According to revPBE, zinc-blende ZnSe (F-43m) has a mean atomic volume of 24 Å³ per atom. Experiment gives ZnSe (F-43m) a volume of 22.76 Å³/atom (diffraction).
According to r²SCAN with HSE06 band edges, Cr on Zn's site in ZnCN2 (I-42d) (in equilibrium with the phases into which the crystal would decompose) has a defect formation energy at mid-gap of 2.10 eV.
At the r²SCAN+rVV10 level, Cd5Ga2Sb2S5 (Imm2) shows a net magnetic moment μ of 0.0 μ_B/atom.
At the HSE06 with spin–orbit coupling level, As2Ba3P (#189) shows an intrinsic Seebeck coefficient along the a axis at 600 K of -396 μV/K, an intrinsic Seebeck coefficient along the a axis at 900 K of -321 μV/K, a thermoelectric power of the undoped crystal parallel to the c axis at 600 K of -711 μV/K and a thermoelectric power of the undoped crystal parallel to the c axis at 900 K of -550 μV/K.
At the PBE0 level, Be-site B adjacent to Be-site B in wurtzite BeO shows a complex binding energy (B_Be⁺ + B_Be⁺ ⇌ (B_Be–B_Be)²⁺, positive means attraction) of -0.80 eV, a complex binding energy (B_Be⁻ + B_Be⁺ ⇌ (B_Be–B_Be)⁰, positive means attraction) of 1.90 eV and a complex binding energy (B_Be⁻ + B_Be⁻ ⇌ (B_Be–B_Be)²⁻, positive means attraction) of 1.45 eV.
At the r²SCAN+D3(BJ) level, C5H4N2O2 (#11) shows a mean atomic volume of 10 Å³ per atom. When it is measured, the volume is 10.17 Å³/atom (293 K, diffraction).
According to r²SCAN+rVV10 with HSE06 band edges, a BiInO3(100)/BaSrTi2O6(100) [perovskite (110)] heterostructure has a valence-band edge of BiInO3 above that of BaSrTi2O6 of 0.19 eV.
According to r2SCAN, PtB (P-3m1) has an ωp of 3.3 eV, an rms electron speed at EF of 0.74 ×10⁶ m/s, a density of states at the Fermi level for both spins of 0.09 per eV per atom, an electron-phonon interaction constant λel-ph of 0.11, a transport electron-phonon coupling constant of 0.12 and a phonon energy at which the cumulative transport electron-phonon coupling reaches half its total of 10 meV.
At the LAK level, P2PbSi (#122) shows a mean atomic volume of 24 Å³ per atom.
At the HSE06 level, As on N's site next to Ca on Ga's site in wurtzite GaN (P63mc) (remark: As_N–Ca_Ga can rearrange into a lower defect; shallow levels aren't counted) shows a most negative stable charge state of -1 e.
At the r²SCAN with HSE06's shift level, a-Hf0.71Y0.29O1.855 (remark: a learned potential made the glass) shows a theoretical band gap energy by the Tauc method of 5.371 eV and a refractive index (633 nm) of 2.074.
According to r²SCAN+rVV10, a neutral Ge vacancy in GeSiTe3 (P1) has a total magnetic moment change ΔM upon vacancy formation of 0.00 μ_B.
According to r²SCAN with HSE06 band edges, F on S's site in SrLa2S2F4 (I4/mmm) (in the growth that favours it most) (remark: further charges may be stable) has a formation energy (charge +1, Fermi level at VBM) of -2.00 eV and a formation energy (charge 0, Fermi level at VBM) of 0.70 eV.
At the PBEsol level, AgCuSe4SiZn (#82) (under biaxial strain of +0.5% in the (100) plane) shows a lowest zone-centre optic mode frequency (negative when imaginary) of 44.94 cm^-1.
According to r²SCAN+U, MnO6RbWY (#4) has an effective mass of electrons of 7.10 m_0.
According to r²SCAN with HSE06 band edges, Mn on Mg's site in MgS (F-43m) has an ε(+/0) − Ev of 0.72 eV and a donor ionization energy (+/0) of 3.81 eV.